Simulation summary

DFT (r2SCAN) gives Ta2Ir2Au (space group P4/mbm) a L* (CIELAB colour) of 76, a CIE a* of 1, a CIELAB yellow-blue coordinate b* of 0.00 and a CIELAB chroma of 1.
DFT (r2SCAN) gives Ba6Ag3Au (space group P21/m) an electronic DOS at the Fermi energy of 0.67 per eV per atom.
r²SCAN+rVV10 predicts that the (11-26) surface of CdSnAs2 (space group R-3m) has a γ_surf of 0.6 J/m2.
DFT (PBEsol) gives Cs3TaO2S2 (space group Imm2) (at p = 1.5 GPa) a minimum optical phonon frequency ω_min at the Γ point (imaginary modes negative) of -76.50 1/cm, an average high-frequency dielectric constant of 3.419 and a directionally averaged long-wavelength refractive index of 1.849.
PET-OMat-S (machine-learned potential) gives Mn2Fe3Co2Pt (space group C2/m) (+1.2% [001] uniaxial strain) an average volume per atom of 13 A^3/atom.
DFT (r2SCAN) predicts that Sr2RhCu (space group Amm2) has a real part ε1 of the complex permittivity for 633 nm light of -0.50 and an ε″(633 nm) of 13.
DFT (r2SCAN) gives K2TlLaO4 (space group P2/m) a hole effective mass along [010] of 2.3 m0, a hole mass mh at 17 degrees from [101] of 3.4 m0 and a hole mass mh at 12 degrees from [10−1] of 10 m0.
r²SCAN+rVV10 gives BaAg2GeTe4 (space group I222) an elastic stiffness constant C11 of 78.1 GPa, an elastic stiffness constant C12 of 32.9 GPa, an elastic stiffness constant C13 of 22.8 GPa, an elastic stiffness constant C22 of 34.7 GPa, an elastic stiffness constant C23 of 18.4 GPa and an elastic stiffness constant C33 of 36.9 GPa.
DFT (r2SCAN) gives Ir-193 Moessbauer spectrometry of Sc4Ir2PtZn (space group R-3m) an isomer shift (IS) at the Ir site relative to Ir metal of 1.75 mm/s.
hybrid DFT (HSE06) predicts that ThTeSe2 (space group P21/m) has a calculated Eg of 1.1 eV.
DFT (r2SCAN) gives LiBaPu2N4 (space group Cmcm) a ΔHf of -1.2 eV atom⁻¹.
DFT (r2SCAN) gives CaCuF4 (space group I4/mcm) (600 K) a lattice contribution to the thermal conductivity of 2.6 W/m·K, a kL (no isotope scattering) of 2.6 W/m·K, a lattice thermal conductivity at a grain size of 100 nm of 2.2 W/m·K, a thermal diffusivity of the lattice of 0.82 mm²/s, a CV of 3.19 MJ/(m³ K) and a heat-capacity-weighted anharmonic phonon linewidth as a percentage of frequency of 6.6.
DFT (r2SCAN) gives La2Pd6B (space group P-3m1) a λ_dip (reflectance) of 420 nm and a reflectivity at the dip of 45 %.
Measurements on BiVO4 (Pbcn) find a density of 6.69 g/cm³ (pucherite). DFT (r2SCAN) gives BVO (BiVO4) (space group Pbcn) a mass density of 6.74 g/cm^3, an energy relative to competing phases of 8 meV per atom and a cohesive energy of the solid of 5.16 eV atom⁻¹.
DFT (r2SCAN) gives Ba4InGa3 (space group Pmm2) a Ga 4s electron count per atom (filled states) of 1.4, an EF-referenced center of mass of the occupied Ga 4s partial DOS of -5.73 eV, a Ga 4p electron count per atom (filled states) of 2.8 and an EF-referenced center of mass of the occupied Ga 4p partial DOS of -1.43 eV.
r²SCAN, from the Fermi surface gives Sc3Bi2Se (space group Immm) a ⟨ħω_p⟩ of 3.26 eV.
DFT (r2SCAN) predicts that La2Fe4Co13 (space group R3m) has a closest Fe–Co contact distance of 2.30 angstrom, a first-neighbor distance r(Co–Co) of 2.36 angstrom and a closest La–Co contact distance of 3.02 angstrom.
DFT (r2SCAN) predicts that VMo2 (space group C2/m) has a (ρλ)_max (worst transport axis) of 8.90 ×10⁻¹⁶ Ω m².
DFT (r2SCAN) predicts that K3ZrIr2O9 (space group P63/mmc) (600 K) has a median heat-carrier MFP of 12 nm, a median group velocity of heat-carrying phonons of 2.8 km/s and a median relaxation time of heat-carrying phonons of 4.1 ps.
HSE06+SOC gives Y4SnTe4 (space group C2/m) a σ/τ (no doping, third principal direction, T = 300 K) of 9.0 ×10¹⁸ per Ω m s, a σ/τ (no doping, third principal direction, T = 600 K) of 11 ×10¹⁸ per Ω m s and a σ/τ (no doping, third principal direction, T = 900 K) of 13 ×10¹⁸ per Ω m s.
r²SCAN+SOC predicts that the (010) surface of HfIn2 (space group Cmmm) (6.7 Å film) has a work function of 4.0 eV.
DFT (r2SCAN) predicts that MgPd2 (space group C2/m) has a Pd-4d N(EF) per eV per Pd atom of 0.24.
DFT (r2SCAN) gives Ca3ScTa3N8 (space group R-3m) a shear elastic modulus of 130 GPa, an elastic modulus (E) of 313 GPa, a Poisson's ratio of 0.21, a mass density of 7.10 g/cm^3, a B of 177 GPa and an elastic anisotropy index Aᵁ of 0.41.
r²SCAN+U gives SnWF5 (space group C2/c) an E_hull of 25 meV per atom and a mass density of 6.23 g/cm^3.
DFT (r2SCAN) gives Rb2In4O7 (space group P-31m) an energy separation between the two highest valence bands of 0.00 eV.
When La2Zr2O7 (Fd-3m) is measured, the shear modulus is 94.2 GPa (pyrochlore, ceramic, 298 K, fully dense value, ultrasonic pulse-echo), the Young's modulus is 236.2 GPa (polycrystal, 95.5% dense, pulse-echo), the Poisson's ratio is 0.28, the density is 6.05 g/cm³ and the bulk modulus is 168 GPa (powder, synchrotron XRD in a diamond anvil cell). DFT (r2SCAN) predicts that La2Zr2O7 (space group Fd-3m) has a shear elastic modulus of 89.3 GPa, an elastic modulus (E) of 228 GPa, a Poisson's ratio of 0.28, a mass density of 6.01 g/cm^3, a B of 170 GPa and an elastic anisotropy index Aᵁ of 0.01.
DFT (r2SCAN) predicts that MnInCr4Se8 (space group F-43m) has a Mn-3d N(EF) per eV per Mn atom of 0.036, an In-5s N(EF) per eV per In atom of 0.29, an In-5p N(EF) per eV per In atom of 0.17, a Cr-3d N(EF) per eV per Cr atom of 0.73 and a Se-4p N(EF) per eV per Se atom of 0.16.
r²SCAN+U predicts that gallium niobate (GaNbO4) (space group I41md) has a ΔHf of -2.6 eV atom⁻¹.
PET-OMAD-S (machine-learned potential) predicts that Hf3Al2B4 (space group R32) (-0.8% uniaxial strain along [1-100]) (remark: without LO-TO splitting) has a highest-frequency Γ mode without LO–TO splitting of 752 1/cm.
DFT (r2SCAN) gives Hf6GaP2 (space group P-62m) a ΔHf of -0.8 eV atom⁻¹.
r²SCAN with HSE06 band edges gives the N vacancy (V_{N}) in Mg3WN4 (space group Pmn21) (2a position with (x, y, z) = (0, 0.14, 0.6)) (remark: further charges may be stable) a double donor level (+2/+1) above Ev of 0.66 eV, a double donor level (+2/+1) below Ec of 4.16 eV, a donor level (+1/0) above Ev of 3.22 eV, a donor level (+1/0) below Ec of 1.60 eV, an acceptor level (0/-1) above Ev of 3.85 eV and an acceptor level (0/-1) below Ec of 0.98 eV.
DFT (r2SCAN) gives Co-Ta-Si-P metallic glass (12 at.% Ta, 9 at.% Si and 6 at.% P, balance Co) (remark: a learned potential made the glass; some cells are partly ordered) a ρ of 9.83 g/cm^3.